Computed values

* FePd2Pt5 [I4/mmm, No. 139]: DFT (r2SCAN) energy above hull (E_hull) 0.0 meV atom⁻¹, cohesive energy (E_coh) 5.35 eV/atom, DOS at EF 0.79 per eV per atom, Sommerfeld constant without mass enhancement 14.80 mJ/(mol K²), volumetric mass density 17.33 g/cc, formation energy per atom including spin-orbit coupling -0.181 eV/atom
* SmCuS2 [P21/c]: DFT (r2SCAN) vibrational entropy S_vib at T = 50 K 15.2 J/(mol K), vibrational entropy S_vib at T = 100 K 45.6 J/(mol K), vibrational entropy S_vib at T = 200 K 97.2 J/(mol K), vibrational entropy S_vib at T = 298 K 132.8 J/(mol K), vibrational entropy S_vib at T = 600 K 200.0 J/(mol K), vibrational entropy S_vib at T = 1000 K 250.4 J/(mol K)
* Ba5Er8Zn4O21 [I4/m, No. 87]: DFT (r2SCAN) isochoric heat capacity CV at T = 50 K 171 J/(mol K), isochoric heat capacity CV at T = 100 K 403 J/(mol K), isochoric heat capacity CV at T = 200 K 680 J/(mol K), isochoric heat capacity CV at T = 298 K 798 J/(mol K), isochoric heat capacity CV at T = 600 K 904 J/(mol K), isochoric heat capacity CV at T = 1000 K 931 J/(mol K)
* amorphous BiTaOx (Bi:Ta = 56:44): r2SCAN+rVV10 (remark: a learned potential made the glass) S_vib(300 K) 3.01 k_B per atom, zero-point energy per atom 59.9 meV atom⁻¹
* amorphous Ti–Si–N (55 at.% Ti, 20 at.% Si and 25 at.% N): DFT (r2SCAN) (remark: a learned potential made the glass) S_vib(300 K) 2.47 k_B per atom, zero-point energy per atom 59.0 meV atom⁻¹
* Li3PaU2Se6 [C2/m, No. 12]: DFT (r2SCAN) energy above hull (E_hull) 25 meV atom⁻¹, cohesive energy (E_coh) 4.65 eV/atom, DOS at EF 0.41 per eV per atom, Sommerfeld constant without mass enhancement 11.6 mJ/(mol K²), volumetric mass density 6.96 g/cc, formation energy per atom including spin-orbit coupling -1.539 eV/atom
* InNbTeO5(TeO3) [Pca21, No. 29]: DFT (r2SCAN) isochoric heat capacity CV at T = 50 K 43 J/(mol K), isochoric heat capacity CV at T = 100 K 106 J/(mol K), isochoric heat capacity CV at T = 200 K 187 J/(mol K), isochoric heat capacity CV at T = 298 K 230 J/(mol K), isochoric heat capacity CV at T = 600 K 277 J/(mol K), isochoric heat capacity CV at T = 1000 K 290 J/(mol K)
* hcp calcium metal (Ca): PET-OMAD-S (machine-learned potential) mean coefficient of linear thermal expansion at T = 300 K 20.30 ppm/K, average Grüneisen parameter at 300 K 1.095, Cp(300 K) 24.81 J/(mol K), entropy S at T = 298.15 K 42.32 J/(mol K) [experiment: Ca (Fm-3m): linear thermal expansion coefficient = 22.3 10⁻⁶/K (273 to 673 K), Grüneisen parameter = 1.2; Ca (α, Fm-3m): heat capacity = 6.26 cal/(mol K) (298.15 K), standard entropy = 9.9 cal/(mol K) (298 K)]
* quartz (silicon(IV) oxide) (SiO2) [P3221, No. 154], at 4.5 GPa: DFT (r2SCAN) lowest ω_opt(Γ) (< 0 if imaginary) 146.8 cm⁻¹, mean coefficient of linear thermal expansion at T = 300 K 6.627 ppm/K, basal-plane linear expansion coefficient α⊥ at 300 K 7.962 ppm/K, linear thermal expansivity along c at 300 K 3.959 ppm/K, average Grüneisen parameter at 300 K 0.583, Cp(300 K) 43.38 J/(mol K) [experiment: SiO2 (P3221) at ambient pressure: linear thermal expansion coefficient = 7.5 10⁻⁶/K (along c, 298.15 K, fit to critically evaluated published measurements); SiO2 (quartz, P3121) at ambient pressure: linear thermal expansion coefficient = 14 10⁻⁶/K (quartz sand), linear thermal expansion coefficient = 13.7 10⁻⁶/K (in the basal plane); SiO2 (α, P3121) at ambient pressure: Grüneisen parameter = 0.7 (high-temperature limit, thermal expansion data); SiO2 (α-quartz, P3121) at ambient pressure: heat capacity = 44.7 J/(mol K) (293 K)]
* Zr2MoGe2 [P4/mbm, No. 127], +1% biaxial strain in the (100) plane: PBEsol+DMFT linear specific heat coefficient γ 3.625 mJ/(mol K²)
* BaMn(AsO4)2 [C2/m, No. 12]: r2SCAN+U vibrational entropy S_vib at T = 50 K 22 J/(mol K), vibrational entropy S_vib at T = 100 K 67 J/(mol K), vibrational entropy S_vib at T = 200 K 158 J/(mol K), vibrational entropy S_vib at T = 298 K 235 J/(mol K), vibrational entropy S_vib at T = 600 K 408 J/(mol K), vibrational entropy S_vib at T = 1000 K 551 J/(mol K)
* YPdCu2Ga4 [R-3m, No. 166]: DFT (r2SCAN) energy above hull (E_hull) 103 meV atom⁻¹, cohesive energy (E_coh) 3.84 eV/atom, DOS at EF 0.33 per eV per atom, Sommerfeld constant without mass enhancement 6.32 mJ/(mol K²), volumetric mass density 7.62 g/cc